First-principles data

Compound, Symmetry, Case, Functional, Remark, Result, experimental value
InAlP2, P-4m2, pressurized to 1.5 GPa, r2SCAN meta-GGA, -, lowest optical phonon at the zone centre (negative if imaginary) 62.29 cm⁻¹, -
Ba5V4O15, P-3m1, -, r2SCAN meta-GGA, -, lowest optical phonon at the zone centre (negative if imaginary) -333.5 cm⁻¹, -
Li2MgCdSb2, P-4m2, -, DFT (PBEsol), -, lowest optical phonon at the zone centre (negative if imaginary) 56.63 cm⁻¹, -
VPtGe, P21/m, -, HSE06 hybrid DFT, -, lowest optical phonon at the zone centre (negative if imaginary) 105.5 cm⁻¹, -
Ti2CrN, R-3m, with the lattice vectors of Zr2CrN, DFT (PBEsol), -, lowest optical phonon at the zone centre (negative if imaginary) 82.13 cm⁻¹, -
Nb3MoRu2, Cmmm, +1.5% isotropic strain within the (001) plane, PET-MAD-S 1.6 (machine-learned potential), -, lowest optical phonon at the zone centre (negative if imaginary) 109.7 cm⁻¹, -
Li4In3Ga, P4/mmm, -, DFT (PBEsol), -, lowest optical phonon at the zone centre (negative if imaginary) 50.53 cm⁻¹, -
marcasite-type FeSe2, Pnnm, +2% biaxial strain in the (010) plane, r2SCAN meta-GGA, -, lowest optical phonon at the zone centre (negative if imaginary) 149.4 cm⁻¹; mean lattice thermal conductivity at 300 K 20.54 W/(m K); mean lattice thermal conductivity at 300 K with a single isotope of each element 24.12 W/(m K), "unstrained FeSe2 (Pnnm): thermal conductivity 7.96 W/(m K) (polycrystal, 99.7% dense, 300 K, less the electrons' part, laser flash)"
InBiSe2, R3m, -, optB88-vdW, -, lowest optical phonon at the zone centre (negative if imaginary) 48.57 cm⁻¹, -
LaAu2Si2, I4/mmm, -, HSE06 hybrid DFT, -, lowest optical phonon at the zone centre (negative if imaginary) 61.85 cm⁻¹, -
TiTaRe2, Pmmm, -, DFT (PBEsol), -, lowest optical phonon at the zone centre (negative if imaginary) 125.2 cm⁻¹; electron-phonon coupling constant λ 0.247; electrons' mean free path at 300 K 15.79 nm, -
Pt5Au, P4/mmm, -, PET-OMAD-S (machine-learned potential), -, lowest optical phonon at the zone centre (negative if imaginary) 42.13 cm⁻¹, -
Mo2IrNi, I4/mmm, -, DFT (PBEsol), -, lowest optical phonon at the zone centre (negative if imaginary) 127.0 cm⁻¹; resistivity from phonons at 300 K (in the basal plane) 21.10 μΩ cm; resistivity from phonons at 300 K (along c) 54.79 μΩ cm; electron-phonon coupling constant λ 0.995; electrons' mean free path at 300 K 5.509 nm, -
LiTiPdIn, F-43m, -, PET-OMAD-S (machine-learned potential), -, lowest optical phonon at the zone centre (negative if imaginary) 168.0 cm⁻¹; mean lattice thermal conductivity at 300 K 6.045 W/(m K); mean lattice thermal conductivity at 300 K with a single isotope of each element 6.191 W/(m K), -
Sn4Se3Te, R-3m, with the lattice vectors of Pb4Se3Te, PET-MAD-S 1.6 (machine-learned potential), -, lowest optical phonon at the zone centre (negative if imaginary) -69.37 cm⁻¹, -
BaSrMgB2O6, Cm, -, r2SCAN meta-GGA, -, lowest optical phonon at the zone centre (negative if imaginary) 81.61 cm⁻¹; mean electronic relative permittivity 3.132; long-wavelength refractive index (mean over directions) 1.770, -
GaGeO3, P-31m, -1.2% strain applied along the [11-20] axis, r2SCAN meta-GGA, -, lowest optical phonon at the zone centre (negative if imaginary) 144.6 cm⁻¹; mean electronic relative permittivity 3.699; long-wavelength refractive index (mean over directions) 1.923, -
Cu2GeS3, Cmc21, -, PET-MAD-S 1.6 (machine-learned potential), -, lowest optical phonon at the zone centre (negative if imaginary) 63.92 cm⁻¹; mean lattice thermal conductivity at 300 K 6.266 W/(m K); mean lattice thermal conductivity at 300 K with a single isotope of each element 6.316 W/(m K), "Cu2GeS3 (phase not stated): thermal conductivity 1.2 W/(m K) (300 K, with excess Ge)"
Ru4Al3In9, P1, -1.2% isotropic strain within the (001) plane, DFT (PBEsol), -, lowest optical phonon at the zone centre (negative if imaginary) 43.83 cm⁻¹, -
Ba2Zn3, Immm, -, DFT (PBEsol), -, lowest optical phonon at the zone centre (negative if imaginary) 62.94 cm⁻¹, -
BeZn3SSe3, Cm, -, PET-OMat-S (machine-learned potential), -, lowest optical phonon at the zone centre (negative if imaginary) 60.60 cm⁻¹, -
Nb2Os, P-3m1, -, DFT (PBEsol), -, lowest optical phonon at the zone centre (negative if imaginary) 138.3 cm⁻¹, -
TaTiN2, P31m, -, SevenNet-0 (machine-learned potential), -, lowest optical phonon at the zone centre (negative if imaginary) 87.25 cm⁻¹, -
RuRh3, Cmmm, -, PET-MAD-S 1.6 (machine-learned potential), -, lowest optical phonon at the zone centre (negative if imaginary) 105.7 cm⁻¹, -
PbB2SnO6, R-3, -, DFT (PBEsol), -, lowest optical phonon at the zone centre (negative if imaginary) 83.37 cm⁻¹; mean electronic relative permittivity 4.043; long-wavelength refractive index (mean over directions) 2.011; birefringence (extraordinary less ordinary index) -0.105, -
NiPd3In2, P-3m1, with the lattice vectors of NiCu3In2, HSE06 hybrid DFT, -, lowest optical phonon at the zone centre (negative if imaginary) 87.68 cm⁻¹, -
Ag4Al, C2/m, -, PET-MAD-S 1.6 (machine-learned potential), -, lowest optical phonon at the zone centre (negative if imaginary) 70.98 cm⁻¹, -
ZrAl3-type Pd3In, -, +2% isotropic strain within the (100) plane, r2SCAN meta-GGA, -, lowest optical phonon at the zone centre (negative if imaginary) 85.55 cm⁻¹, -
Y2Fe2Ga, Immm, -, SevenNet-0 (machine-learned potential), doubtful: it relaxed to a cell whose proportions differ from the given one's by over 8%, lowest optical phonon at the zone centre (negative if imaginary) 112.8 cm⁻¹, -
ScO2, P-1, -, r2SCAN meta-GGA, -, lowest optical phonon at the zone centre (negative if imaginary) 97.73 cm⁻¹, -
Hf2PdSi2, Immm, -, HSE06 hybrid DFT, -, lowest optical phonon at the zone centre (negative if imaginary) 121.7 cm⁻¹, -
Sr2PdZnN, P4/mmm, -, DFT (PBEsol), -, lowest optical phonon at the zone centre (negative if imaginary) 37.93 cm⁻¹; resistivity from phonons at 300 K (in the basal plane) 33.41 μΩ cm; resistivity from phonons at 300 K (along c) 21.72 μΩ cm; electron-phonon coupling constant λ 0.452; electrons' mean free path at 300 K 7.519 nm, -